Crystal  Space group  Case  Theory  Result  expt.
ordered Mg0.5Zn0.5O  No. 187  +1% biaxial strain in the (0001) plane  GGA-PBEsol  lowest Γ-point phonon frequency excluding acoustic modes (imaginary reported as negative) 196.7 cm-1; average lattice thermal conductivity at 300 K 27.80 W/m-K; κph(300 K) perpendicular to the c axis 22.39 W/m-K; lattice thermal conductivity κL along c at 300 K 38.62 W/m-K; mean κ_lat of the monoisotopic crystal at T = 300 K 28.66 W/m-K  -
Li2CuAs  P63/mmc  -  PET-OMAD-S (machine-learned potential)  lowest Γ-point phonon frequency excluding acoustic modes (imaginary reported as negative) -76.90 cm-1  -
ordered In0.25Ga0.75Se0.75S0.25  No. 156  -  PET-OMAD-S+D3(BJ) (machine-learned potential)  lowest Γ-point phonon frequency excluding acoustic modes (imaginary reported as negative) 25.88 cm-1  -
CuNb  No. 194  -  GGA-PBEsol  lowest Γ-point phonon frequency excluding acoustic modes (imaginary reported as negative) 142.4 cm-1  -
HfTaZr2N4  No. 187  -  GGA-PBEsol  lowest Γ-point phonon frequency excluding acoustic modes (imaginary reported as negative) 88.52 cm-1; phonon resistivity ρph perpendicular to c at T = 300 K 72.69 μΩ cm; phonon contribution to the c-axis resistivity at 300 K 11.62 μΩ cm; electron-phonon mass enhancement parameter λ 0.448; mean free path le of conduction electrons at 300 K 5.886 nm  -
NbHfN2  No. 187  -  GGA-PBEsol  lowest Γ-point phonon frequency excluding acoustic modes (imaginary reported as negative) 141.3 cm-1; phonon resistivity ρph perpendicular to c at T = 300 K 32.91 μΩ cm; phonon contribution to the c-axis resistivity at 300 K 15.49 μΩ cm; electron-phonon mass enhancement parameter λ 0.442; mean free path le of conduction electrons at 300 K 6.093 nm  -
CdHgSTe  R3m  at 0.5 GPa  GGA-PBEsol  lowest Γ-point phonon frequency excluding acoustic modes (imaginary reported as negative) 22.42 cm-1  -
tetragonal PbTiO3  P4mm  -  GGA-PBEsol  lowest Γ-point phonon frequency excluding acoustic modes (imaginary reported as negative) 89.31 cm-1; average lattice thermal conductivity at 300 K 4.591 W/m-K; κph(300 K) perpendicular to the c axis 5.344 W/m-K; lattice thermal conductivity κL along c at 300 K 3.086 W/m-K; mean κ_lat of the monoisotopic crystal at T = 300 K 4.601 W/m-K  thermal conductivity = 2 W/(m K) (single crystal)
W2Mo  I4/mmm  -  r²SCAN  lowest Γ-point phonon frequency excluding acoustic modes (imaginary reported as negative) 149.4 cm-1; phonon resistivity ρph perpendicular to c at T = 300 K 5.509 μΩ cm; phonon contribution to the c-axis resistivity at 300 K 5.550 μΩ cm; electron-phonon mass enhancement parameter λ 0.304; mean free path le of conduction electrons at 300 K 16.15 nm  -
ZnKSb  No. 187  +4.5% biaxial strain in the (0001) plane  GGA-PBEsol  lowest Γ-point phonon frequency excluding acoustic modes (imaginary reported as negative) 80.06 cm-1  -
InCuPd2  No. 156  -  r²SCAN  lowest Γ-point phonon frequency excluding acoustic modes (imaginary reported as negative) 66.44 cm-1  -
AlB2-type MgB2  P6/mmm  at 5 GPa  WC  lowest Γ-point phonon frequency excluding acoustic modes (imaginary reported as negative) 363.8 cm-1  -
Hf2ZrTaN4  I-4m2  -  GGA-PBEsol  lowest Γ-point phonon frequency excluding acoustic modes (imaginary reported as negative) 110.6 cm-1; phonon resistivity ρph perpendicular to c at T = 300 K 22.47 μΩ cm; phonon contribution to the c-axis resistivity at 300 K 24.18 μΩ cm; electron-phonon mass enhancement parameter λ 1.316; mean free path le of conduction electrons at 300 K 3.045 nm  -
HfTi2SiO8  Pmm2  on the lattice of HfTi2GeO8  GGA-PBEsol  lowest Γ-point phonon frequency excluding acoustic modes (imaginary reported as negative) -102.6 cm-1; average ε∞ 5.245; orientationally averaged refractive index in the long-wavelength limit 2.290  -
antifluorite Mg2Sn  Fm-3m  +3% biaxial strain in the (001) plane  GGA-PBEsol  lowest Γ-point phonon frequency excluding acoustic modes (imaginary reported as negative) 175.7 cm-1  -
AlBP2  No. 160  +1.6% uniaxial strain along [0001]  GGA-PBEsol  lowest Γ-point phonon frequency excluding acoustic modes (imaginary reported as negative) 134.3 cm-1  -
Al3Ag  No. 187  -  WC  lowest Γ-point phonon frequency excluding acoustic modes (imaginary reported as negative) 89.40 cm-1  -
ReC2  No. 194  -  r²SCAN  lowest Γ-point phonon frequency excluding acoustic modes (imaginary reported as negative) -62.37 cm-1  -
MoVTaC2  No. 160  -  GGA-PBEsol  lowest Γ-point phonon frequency excluding acoustic modes (imaginary reported as negative) 113.1 cm-1; phonon resistivity ρph perpendicular to c at T = 300 K 35.43 μΩ cm; phonon contribution to the c-axis resistivity at 300 K 25.66 μΩ cm; electron-phonon mass enhancement parameter λ 0.894; mean free path le of conduction electrons at 300 K 2.801 nm  -
Cd2MgSe3  No. 119  -  GGA-PBEsol  lowest Γ-point phonon frequency excluding acoustic modes (imaginary reported as negative) 41.34 cm-1; average lattice thermal conductivity at 300 K 5.314 W/m-K; κph(300 K) perpendicular to the c axis 5.855 W/m-K; mean κ_lat of the monoisotopic crystal at T = 300 K 5.428 W/m-K  -
BeCd2Se3  No. 119  -  LDA  lowest Γ-point phonon frequency excluding acoustic modes (imaginary reported as negative) 40.08 cm-1  -
ordered Ta0.5Nb0.5Si  No. 187  -  PET-MAD-S 1.6 (machine-learned potential)  lowest Γ-point phonon frequency excluding acoustic modes (imaginary reported as negative) 62.92 cm-1  -
wurtzite AlN  No. 186  +2.4% biaxial strain in the (0001) plane  GGA-PBEsol  lowest Γ-point phonon frequency excluding acoustic modes (imaginary reported as negative) 242.6 cm-1; average lattice thermal conductivity at 300 K 236.2 W/m-K; κph(300 K) perpendicular to the c axis 238.4 W/m-K; lattice thermal conductivity κL along c at 300 K 231.8 W/m-K; mean κ_lat of the monoisotopic crystal at T = 300 K 236.4 W/m-K  unstrained AlN (P63mc): thermal conductivity = 180 W/(m K) (substrate ceramic), thermal conductivity = 250 W/(m K) (ceramic), thermal conductivity = 180 W/(m K) (ceramic, sintered)
PdCs2C2  No. 164  -  GGA-PBEsol  lowest Γ-point phonon frequency excluding acoustic modes (imaginary reported as negative) 26.11 cm-1; average ε∞ 5.462; average lattice thermal conductivity at 300 K 5.507 W/m-K; κph(300 K) perpendicular to the c axis 1.138 W/m-K; lattice thermal conductivity κL along c at 300 K 14.24 W/m-K; mean κ_lat of the monoisotopic crystal at T = 300 K 5.611 W/m-K  -
ordered Ga0.5In0.5N  No. 156  -  GGA-PBEsol  lowest Γ-point phonon frequency excluding acoustic modes (imaginary reported as negative) 64.06 cm-1; average lattice thermal conductivity at 300 K 58.16 W/m-K; κph(300 K) perpendicular to the c axis 67.86 W/m-K; lattice thermal conductivity κL along c at 300 K 38.76 W/m-K; mean κ_lat of the monoisotopic crystal at T = 300 K 60.80 W/m-K  -
KLiTe  P4/nmm  +1% uniaxial strain along [001]  GGA-PBEsol  lowest Γ-point phonon frequency excluding acoustic modes (imaginary reported as negative) 67.86 cm-1; average lattice thermal conductivity at 300 K 2.274 W/m-K; κph(300 K) perpendicular to the c axis 2.721 W/m-K; lattice thermal conductivity κL along c at 300 K 1.380 W/m-K; mean κ_lat of the monoisotopic crystal at T = 300 K 2.363 W/m-K  -
In3SbSe3Te3  No. 6  on the lattice of Bi3SbSe3Te3  PBE+D3(BJ)  lowest Γ-point phonon frequency excluding acoustic modes (imaginary reported as negative) 19.30 cm-1  -
L12 Ni3Si  -  -  r²SCAN  lowest Γ-point phonon frequency excluding acoustic modes (imaginary reported as negative) 211.9 cm-1  -
c-BP  -  -1% uniaxial strain along [111]  GGA-PBEsol  lowest Γ-point phonon frequency excluding acoustic modes (imaginary reported as negative) 815.0 cm-1; average lattice thermal conductivity at 300 K 526.1 W/m-K; κph(300 K) perpendicular to the c axis 514.8 W/m-K; lattice thermal conductivity κL along c at 300 K 548.7 W/m-K; mean κ_lat of the monoisotopic crystal at T = 300 K 592.1 W/m-K  unstrained BP (F-43m): thermal conductivity = 490 W/(m K), thermal conductivity = 350 W/(m K) (300 K), thermal conductivity = 490 W/(m K) (295 K, time-domain thermoreflectance)
Al2ZnO4 spinel  No. 227  -  GGA-PBEsol  lowest Γ-point phonon frequency excluding acoustic modes (imaginary reported as negative) 188.6 cm-1; average lattice thermal conductivity at 300 K 29.07 W/m-K; mean κ_lat of the monoisotopic crystal at T = 300 K 29.88 W/m-K  thermal conductivity = 27.3 W/(m K) (ceramic, 97.0% dense, xenon flash)
cubic ReO3  Pm-3m  -  r²SCAN  lowest Γ-point phonon frequency excluding acoustic modes (imaginary reported as negative) 358.9 cm-1; electron-phonon mass enhancement parameter λ 0.216; mean free path le of conduction electrons at 300 K 24.35 nm  -
B2 ZnTi  -  +0.8% biaxial strain in the (001) plane  GGA-PBEsol  lowest Γ-point phonon frequency excluding acoustic modes (imaginary reported as negative) 231.4 cm-1  -